Simulation summary

compound; symmetry; case; measured; functional; calculated band gap [eV]
Sc6Te2Se; C2/m; -; -; HSE06; 0.00
wurtz-stannite Cu2CdSiS4; -; -; band gap = 2.45 eV (orthorhombic); vdW-DF2; 0.55
In3VF6; Pnnm; -; -; HSE06; 2.07
MnNp2Cl8; C2/m; -; -; HSE06; 3.36
ZnGaNO; Pmc21; -; -; LDA; 1.28
Ruddlesden–Popper Sr3Ti2O7; -; -; band gap = 3.44 eV (powder, 295 K, diffuse reflectance); RPBE; 1.89
Si-III; -; ε_biax = -2.4% in the (001) plane, all other strains zero; unstrained Si (Ia-3): band gap = 0.03 eV (far-infrared transmission); SCAN; 0.00
Sc8ZrN6; R-3; at 4.5 GPa; -; PBEsol; 0.00
dwornikite (NiSO4·H2O); -; -; -; HSEsol; 5.58
HgIn2Te4; I-42m; -; band gap = 0.9 eV (defect stannite, single crystal, 300 K, direct, E perpendicular to c, electroreflectance); HSEsol; 1.17
UNCl; C2/m; -; -; HSE06; 1.29
InAl4Sb5; Imm2; -; -; HSE06; 1.62
PtAs2; Pa-3; -; band gap = 0.8 eV (polycrystal, thermal gap, approximate, sintered sample, from 700-1000 K data, resistivity vs temperature); BEEF-vdW; 0.00
CoNi5; P4/mmm; uniaxially strained by +1.6% along [110]; -; r²SCAN+rVV10; 0.00
MgBeSi2P4; I-4; -; -; GW (G0W0@r²SCAN); 2.24
BaZn2Al3; P6/mmm; -; -; r2SCAN; 0.00